r2SCAN+U run on Ca3Mn2O7 (I4/mmm) finished: theoretical smallest direct gap = 1.23 eV; vs measured: Ca3Mn2O7 (Cmc21): band gap 1.29 eV (polycrystal, 295 K, diffuse reflectance)